1. Ge4As3P5 (Cm): r²SCAN+rVV10 net magnetic moment 0.00 μB per atom
2. Rb2Ag3BH4 (P3): r²SCAN+rVV10 width of the clear window above the lowest plasmon 0.28 eV, width of the hyperbolic range of photon energy 1.91 eV, chroma C* 17, lightness L* 85, redness a* -6, yellowness b* 16
3. Re$_{4}$OsAl$_{4}$ (I4/mmm, no. 139): r²SCAN formation energy -0.35 eV per atom
4. hexagonal Li$_{3}$Sb: GGA-PBEsol elastic Debye temperature 349.1 K
5. calciotantite (CaTa$_{4}$O$_{11}$), temperature: 300: Boltzmann equation in r²SCAN mean lattice thermal conductivity in r2SCAN at 300 K 2.5 W/(m K), lattice thermal conductivity in its worst direction at 300 K by the Boltzmann equation in r2SCAN 2.04 W/(m K), ratio of the best direction's lattice thermal conductivity to the worst's at 300 K by the Boltzmann equation in r2SCAN 1.60, mean width of the phonons, as a share of their frequency, at 300 K by the Boltzmann equation in r2SCAN 3.2 %, share of the lattice thermal conductivity that is tunnelling between modes at 300 K by the Boltzmann equation in r2SCAN 26 %
6. Pd$_{4}$Sn$_{7}$Bi (R3m, no. 160): r²SCAN formation energy -0.31 eV per atom
7. LiAlSnSe$_{4}$ (I-4, no. 82): r²SCAN+rVV10 density 4.26 g/cm³, energy above competing phases 29 meV/atom, cohesive energy 3.68 eV/atom
8. TbNbO$_{4}$ (C2/c, no. 15): r²SCAN, at 300 K with vibrations volume at 300 K with vibrations by r2SCAN 12.56 Å³ per atom [measured: volume = 12.99 Å³/atom (296 K, diffraction)]
9. MnFeO2 (I41/a): r²SCAN+U calculated least direct gap 1.81 eV
10. SiO$_{2}$ (P4$_{1}$2$_{1}$2, no. 92), 4 GPa: rSCAN volume 12.0 Å³ per atom [measured: SiO2 (P41212) at ambient pressure: volume = 14.11 Å³/atom (10 K, diffraction)]
11. rock-salt CaS (Fm-3m, no. 225): GGA-PBE calculated band gap 2.38 eV [measured: band gap = 4.4 eV (indirect)]
12. alpha-quartz-type GaAsO$_{4}$, under biaxial strain of -1.5% in the (11-20) plane: GGA-PBE calculated band gap 3.05 eV
13. NaTe (P63/mmc): r²SCAN+rVV10 states at Fermi level 0.431 per eV per atom
14. IrRh3Al4 (Im-3m): PET-OMAD-S (machine-learned potential) shear modulus (Hill average) 103.6 GPa, Young's modulus (Hill average) 264.9 GPa, highest zone-centre vibration of the computed cell 339.2 cm⁻¹, energy of mixing from IrAl and RhAl in the Pm-3m structure -3.534 meV/atom, Poisson's ratio (Hill average) 0.279, longitudinal speed of sound in a polycrystal 5.935 km/s
15. Os$_{3}$Sb$_{2}$As$_{4}$ (P-1, no. 2), NSP calculation: r²SCAN density 11.06 g/cm³, cohesive energy 4.71 eV/atom
16. MgVMoO$_{4}$ (Imma, no. 74): r²SCAN+U formation energy -2.47 eV per atom
17. Y2Ga2I (P63/mmc): r²SCAN+rVV10, from the Fermi surface mean plasma frequency 3.02 eV
18. ZnSc$_{2}$S$_{4}$ (Fd-3m, no. 227): r²SCAN density-of-states mass of the electrons 0.31 mₑ, electron mass in the lightest direction 0.33 mₑ, electron mass in the heaviest direction 0.33 mₑ, electrons' distance to the next band at their edge 0.93 eV, density-of-states mass of the holes 1.84 mₑ, hole mass in the lightest direction 0.79 mₑ
19. AgO (I41/a): r²SCAN volume 13.4 Å³ per atom [measured: volume = 13.31 Å³/atom (diffraction)]
20. BaGaAl (P-6m2, no. 187): r²SCAN volume 30.0 Å³ per atom
21. HfMoN$_{2}$ (P-6m2, no. 187): r²SCAN formation energy -0.95 eV per atom
22. Ra$_{2}$Mg (I4/mmm, no. 139): r²SCAN volume 55.4 Å³ per atom
23. LiFeSe$_{2}$ (R3m, no. 160): r²SCAN+rVV10 volume 22.0 Å³ per atom
24. L12 Pt$_{3}$Sn (Pm-3m, no. 221): GGA-PBE density of states within about 0.2 eV of the Fermi level 0.300 states/eV per atom, mean Fermi velocity 2.996 10⁵ m/s
25. Li$_{2}$MgSn (Fm-3m, no. 225): GGA-PBE formation energy -0.34 eV per atom
26. YBi$_{2}$SbS$_{6}$ (Cm, no. 8), ultrathin sheet, 1-layer-thick film: vdW-DF-C09 cleavage energy 0.44 J/m²
27. Li$_{6}$O$_{3}$(O$_{2}$)$_{5}$ (Pm, no. 6): r²SCAN formation energy -0.88 eV per atom
28. NiRhZn$_{2}$ (Fm-3m, no. 225): r²SCAN bulk modulus 184 GPa
29. FeRhPdSn (I-4m2, no. 119): r²SCAN density 10.49 g/cm³, cohesive energy 4.66 eV/atom, states at Fermi level 0.405 per eV per atom
30. HfMoVC$_{2}$ (R3m, no. 160): SevenNet-0 (machine-learned potential) lowest optical phonon at the zone centre (negative if imaginary) 94.01 cm⁻¹
31. La$_{2}$MgZrO$_{6}$ (P2$_{1}$/c, no. 14): r²SCAN, of the electrons alone, at long wavelengths refractive index 2.096, birefringence 0.045
32. CdSnS$_{2}$ (R3m, no. 160), -0.75% axial strain in the [1-100] direction: DFT-LDA energy relative to the unstrained cell 0.162 meV/atom, uniaxial stress, positive in tension -0.270 GPa